DFT results

Hf5Si3 (P6_3/mcm), point defect Cu_Si, 1/12 substitution by HSE => D(E) averaged from about 0.4 eV below to about 0.4 eV above EF 0.365 states/eV per atom
Li2BaSrSb2 (P-3m1) by SevenNet-l3i5 (machine-learned potential) => atomic volume 30.0 Å³/atom
Cu3Sn (P63/mmc), (10-11) surface, ending in 2 Cu over CuSn by r²SCAN => surface relaxation Δz of the outer Cu atoms (relative to the slab center, outward positive) -0.29 Å
RbGaZrBr6 (P-31c) by r2SCAN+rVV10 shifted to the HSE06 gap => photon energy at which the direct absorption coefficient reaches 1 μm⁻¹ 2.94 eV, theoretical absorption onset energy minus bandgap 0.02 eV, photon energy at which the direct absorption coefficient reaches 10 μm⁻¹ 2.94 eV, absorption coefficient at 589 nm from direct transitions 0.00 per μm, theoretical maximum power conversion efficiency of a 0.5 μm thick solar cell from direct absorption 3.9 %
SrBeSbH (P3m1) by DFT-LDA => me* 0.60 m0
Ti5Al (P-62m) by r²SCAN => smallest titanium–titanium separation d_min 2.79 Å, shortest Ti–Al distance 2.82 Å
CaLaCrTiO6 (Pc) by HSE => theoretical band gap Eg 3.57 eV
W3O8 (Pbam) by r2SCAN+U => average atomic basin volume of tungsten from Bader analysis 9.6 Å^3, average atomic basin volume of oxygen from Bader analysis 13.8 Å^3
Ga3AlN4 (Cm), point defect V_N, crystallographic site 2a located at 0.44, 0, 0.77 by HSE => charge-state transition level (3+/2+) referenced to the VBM 0.41 eV, charge-state transition level (3+/2+) under the CBM 3.32 eV, charge-state transition level (2+/+) referenced to the VBM 0.42 eV, charge-state transition level (2+/+) under the CBM 3.31 eV, charge-state transition level (+/0) referenced to the VBM 3.26 eV, charge-state transition level (+/0) under the CBM 0.47 eV
Lu2ZnO4 (Fd-3m) by r²SCAN => electron DOS mass mde 0.33 m0, effective density of states in the conduction band at room temperature 4.8e+18 cm^-3, ΔE to next CB 1.76 eV, mh 2.0 m0, hole DOS effective mass 4.4 m0, effective valence band density of states (300 K) 2.3e+20 cm^-3
cubic barium silicide, under biaxial strain of -1.5% in the (001) plane by GGA-PBEsol (remark: without LO-TO splitting) => ω_max(Γ) 381 1/cm; vs lab value: BaSi2 (orthorhombic, Pnma): highest zone-centre phonon 486 cm⁻¹ (film, Raman microscopy)
SrCoMnN2 (P-1) by r²SCAN => atomic volume 13.4 Å³/atom
CdBiSb (C2/m) by r2SCAN+rVV10 => 4d-projected electron count per Cd site in the occupied bands 10, Cd 4d-band center vs. EF (occupied states) -9.15 eV, 6s-projected electron count per Bi site in the occupied bands 1.9, Bi 6s-band center vs. EF (occupied states) -11.08 eV, 6p-projected electron count per Bi site in the occupied bands 3.3, Bi 6p-band center vs. EF (occupied states) -3.02 eV
Ba4Zr3TiO12 (I4mm), (110) surface plane, outermost layer a half-occupied layer of O, subsurface Ba2ZrTiO2, from the bulk band edges by HSE => conduction band minimum below the vacuum level 2.59 eV
wurtzite magnesium selenide, (11-20) surface plane by r2SCAN+rVV10 => γ_surf 0.60 J/m2
YZr3Al8 (P3m1) by r²SCAN => resistivity × MFP, worst axis 31.2 ×10⁻¹⁶ Ω m²
NbSe2Cl2 (P-1), freestanding sheet, 2-layer stack by r2SCAN+D3(BJ) => cleavage energy 0.28 J/m2
La2IrS5 (Pbam) by HSE => largest magnitude of the magnetisation integrated over one Ir-centred atomic sphere 0.30 Bohr magnetons
SrCuInS3 (P21/m), Ho on Sr's site, in the growth that favours it most by r2SCAN with HSE06 band edges (remark: further charges may be stable) => E_form (EF at midgap) 1.13 eV
HfTa2N (P4/nmm) by r²SCAN => elastic shear modulus 82.3 GPa, modulus of elasticity 220 GPa, Poisson's ratio 0.34, D_calc 15.2 g/cm³, modulus of hydrostatic compression 224 GPa, universal anisotropy 0.46
MgGa2SiN4 (Pmn21) by r²SCAN => average surface energy γ_avg of the Wulff particle 2.076 J/m2, fraction of the Wulff shape covered by the predominant {hkl} family 40 %, particle flatness (Wulff model) 1.01, formation energy E_f of 5 nm NPs -0.808 eV per atom
Sr5As2OSe (Cmc2_1) by r2SCAN+rVV10 => modulus of hydrostatic compression 38.7 GPa
Ag5ZnSn (P4/mmm), tin-119 Mössbauer spectra by r²SCAN => Sn isomer shift δ (vs. CaSnO3 or SnO2) 2.08 mm/s, ΔEQ(Sn) 0.31 mm/s, electric field gradient Vzz at Sn -3.71 ×10²¹ V/m², Sn quadrupolar asymmetry parameter ηQ 0.00
Hf3GeO (Cmcm), -1.2% uniaxial strain along [100] by r²SCAN => first-shell Ge bond distance (max.) 2.808 Å, strain averaged over the two transverse directions 0.402 %
Sr2ThH8 (Immm) by r²SCAN => √⟨u²⟩ per Cartesian component for Sr at 0 K 0.042 Å, √⟨u²⟩ per Cartesian component for Th at 0 K 0.029 Å, √⟨u²⟩ per Cartesian component for H at 0 K 0.144 Å
Si3CGe2 (P3m1), point defect V_Ge^0 (site 1 of 2), supercell size: 24 atoms by GFN1-xTB (tight binding) => D(E) averaged from about 0.4 eV below to about 0.4 eV above EF 0.289 states/eV per atom
copper(II) titanate (CuTiO3) (P-1), point defect N_O (site 3 of 3), 1/18 substitution by PBEsol+DMFT => largest paramagnetic-state d-shell local moment at long times 0.846 Bohr magnetons, largest instantaneous d-shell moment m_inst 0.945 Bohr magnetons
Mg5Zn2Ga5 (C2/m) by r²SCAN => Zn 3d partial density of states at the Fermi level per eV per Zn atom 0.013, Ga 4s partial density of states at the Fermi level per eV per Ga atom 0.083, Ga 4p partial density of states at the Fermi level per eV per Ga atom 0.51
gamma-MgH2 (Pbcn) by HSE => theoretical smallest direct band-gap energy Eg,dir 4.88 eV
MgVF6 (C2) by r2SCAN+U => energy above the hull (EAH) 19 meV/atom, D_calc 3.42 g/cm³
Y2FeIrO7 (Imma) by r2SCAN+U => elastic shear modulus 87.7 GPa, modulus of elasticity 228 GPa, Poisson's ratio 0.30, D_calc 6.84 g/cm³, modulus of hydrostatic compression 191 GPa, universal anisotropy 0.14
Pb2FeIrO8 (Cmmm) by r²SCAN => shortest Ir–O distance 1.92 Å, shortest Fe–O distance 1.93 Å, shortest Pb–O distance 2.15 Å